First-principles data

With SevenNet-l3i5 (machine-learned potential), we obtain for Na2SnTeO6 in R3, No. 146 an elastic tensor component C44 of 16.06 GPa, a Voigt-Reuss-Hill Poisson ratio ν_VRH of 0.303, a polycrystalline longitudinal sound velocity of 4.788 km s⁻¹, a shear sound speed (polycrystalline) of 2.545 km s⁻¹ and an elastic-constant Debye temperature T_D of 353.4 K.
With PET-OMat-S (machine-learned potential), we obtain for Ni2CoCuIn8 in P422 an elastic tensor component C44 of 19.30 GPa, a Voigt-Reuss-Hill Poisson ratio ν_VRH of 0.354, a polycrystalline longitudinal sound velocity of 3.252 km s⁻¹, a shear sound speed (polycrystalline) of 1.545 km s⁻¹ and an elastic-constant Debye temperature T_D of 193.0 K.
Calculations on alpha-quartz GeO2 in P3121 with PET-MAD-S 1.6 (machine-learned potential) yield an elastic tensor component C44 of 34.81 GPa, a Voigt-Reuss-Hill Poisson ratio ν_VRH of 0.225, a polycrystalline longitudinal sound velocity of 4.176 km s⁻¹, a shear sound speed (polycrystalline) of 2.488 km s⁻¹ and an elastic-constant Debye temperature T_D of 342.9 K. In experiments on GeO2 (P3121), the C44 is 38.6 GPa (single crystal, Brillouin scattering), the longitudinal speed of sound is 4.1 km/s (α-quartz, polycrystal) and the transverse speed of sound is 2.55 km/s (α-quartz, polycrystal). In experiments on GeO2 (amorphous, vitreous), the Poisson's ratio is 0.197 (298 K). In experiments on GeO2 (tetragonal, P42/mnm), the Debye temperature is 870 K.
Calculations on HfZr2VN4 in I4/mmm with PET-OMat-S (machine-learned potential) (remark: not the ground state) yield an elastic tensor component C44 of 99.08 GPa, a Voigt-Reuss-Hill Poisson ratio ν_VRH of 0.275, a polycrystalline longitudinal sound velocity of 6.977 km s⁻¹, a shear sound speed (polycrystalline) of 3.890 km s⁻¹ and an elastic-constant Debye temperature T_D of 572.9 K.
Calculations on BaVPO6 in P312 with PET-OMAD-S (machine-learned potential) yield an elastic tensor component C44 of 39.36 GPa, a Voigt-Reuss-Hill Poisson ratio ν_VRH of 0.320, a polycrystalline longitudinal sound velocity of 6.330 km s⁻¹, a shear sound speed (polycrystalline) of 3.260 km s⁻¹ and an elastic-constant Debye temperature T_D of 465.0 K.
Calculations on Mn2Zr2CGe2 in I4/mmm, No. 139 with GGA-PBEsol yield an elastic tensor component C44 of 74.38 GPa, a Voigt-Reuss-Hill Poisson ratio ν_VRH of 0.252, a polycrystalline longitudinal sound velocity of 6.488 km s⁻¹, a shear sound speed (polycrystalline) of 3.734 km s⁻¹ and an elastic-constant Debye temperature T_D of 511.2 K.
With PET-OMat-S (machine-learned potential), we obtain for KCoSe2 in R3m, No. 160 an elastic tensor component C44 of 22.64 GPa, a Voigt-Reuss-Hill Poisson ratio ν_VRH of 0.263, a polycrystalline longitudinal sound velocity of 4.223 km s⁻¹, a shear sound speed (polycrystalline) of 2.395 km s⁻¹ and an elastic-constant Debye temperature T_D of 283.7 K.
With SevenNet-0 (machine-learned potential), we obtain for Y5C in R-3m, No. 166 an elastic tensor component C44 of 9.60 GPa, a Γ-point frequency of the computational cell's topmost phonon branch of 357.1 cm^-1, a Voigt-Reuss-Hill Poisson ratio ν_VRH of 0.380, a polycrystalline longitudinal sound velocity of 3.759 km s⁻¹, a shear sound speed (polycrystalline) of 1.654 km s⁻¹ and an elastic-constant Debye temperature T_D of 183.5 K.
With SevenNet-0 (machine-learned potential), we obtain for K2SnH5F in I4mm an elastic tensor component C44 of 11.20 GPa, a Voigt-Reuss-Hill Poisson ratio ν_VRH of 0.271, a polycrystalline longitudinal sound velocity of 3.193 km s⁻¹, a shear sound speed (polycrystalline) of 1.789 km s⁻¹ and an elastic-constant Debye temperature T_D of 232.7 K.
With PET-OMat-S (machine-learned potential), we obtain for TaTiWMo5 in I4mm, No. 107 an elastic tensor component C44 of 66.48 GPa, a Voigt-Reuss-Hill Poisson ratio ν_VRH of 0.344, a polycrystalline longitudinal sound velocity of 5.410 km s⁻¹, a shear sound speed (polycrystalline) of 2.639 km s⁻¹ and an elastic-constant Debye temperature T_D of 349.8 K.
With SOGGA11, we obtain for MgTiPtCu in F-43m, No. 216 an elastic tensor component C44 of 78.94 GPa, a Voigt-Reuss-Hill Poisson ratio ν_VRH of 0.336, a polycrystalline longitudinal sound velocity of 4.702 km s⁻¹, a shear sound speed (polycrystalline) of 2.339 km s⁻¹ and an elastic-constant Debye temperature T_D of 312.4 K.
Calculations on IrAlCoCu in P3m1, No. 156 with SevenNet-l3i5 (machine-learned potential) yield an elastic tensor component C44 of 49.20 GPa, a Voigt-Reuss-Hill Poisson ratio ν_VRH of 0.341, a polycrystalline longitudinal sound velocity of 5.052 km s⁻¹, a shear sound speed (polycrystalline) of 2.482 km s⁻¹ and an elastic-constant Debye temperature T_D of 352.7 K.